SCAN gives β-CuPd a mean Fermi velocity of 4.133 10⁵ m/s.
r²SCAN gives monoclinic Zr₂PdAgF₁₁ in C2/m a volume of 15.5 Å³/atom. Measurements on it find a volume of 15.31 Å³/atom (diffraction).
r²SCAN gives the (10-10) surface of ThRhAl in P-62m (6.1 Å film) a work function of 2.77 eV.
HSE06, on the structure from r2SCAN+rVV10 gives monoclinic ZnSr₂O₂I₂ in C2/m an electronic permittivity in HSE06 of 3.94.
r²SCAN gives orthorhombic Os₂ThB₂ in Fddd a density of 13.89 g/cm³, an energy above competing phases of -100 meV/atom, a cohesive energy of 7.49 eV/atom and a states at Fermi level of 0.27 per eV per atom.
r²SCAN gives double perovskite GaNaK₂F₆ a density of 3.41 g/cm³, an energy above competing phases of -44 meV/atom and a cohesive energy of 4.18 eV/atom.
r2SCAN+U gives BeNi2F9 in P1 a volume of 10.7 Å³/atom.
r²SCAN predicts that MgNi2Ga in Fm-3m has a density of 7.01 g/cm³, a cohesive energy of 3.77 eV/atom and a states at Fermi level of 0.56 per eV per atom.
r²SCAN gives tetragonal Ta₂CsHO₅ in I4₁md a density of 6.76 g/cm³, an energy above competing phases of 13 meV/atom and a cohesive energy of 6.27 eV/atom.
r2SCAN+rVV10 predicts that trigonal ReRb₂Br₆ in P3̄m1 has a largest atomic moment of 1.94 μB, a magnetisation of 0.00 T and a lead of parallel spins over the best other order of -22 meV per magnetic atom.
r²SCAN gives α-Hg₃S₂Cl₂ a net moment of 0.00 μB/atom.
PBEsol gives trigonal In₃Pd₂ in P3̄m1 a phonon-limited resistivity at 300 K of 9.1 μΩ cm.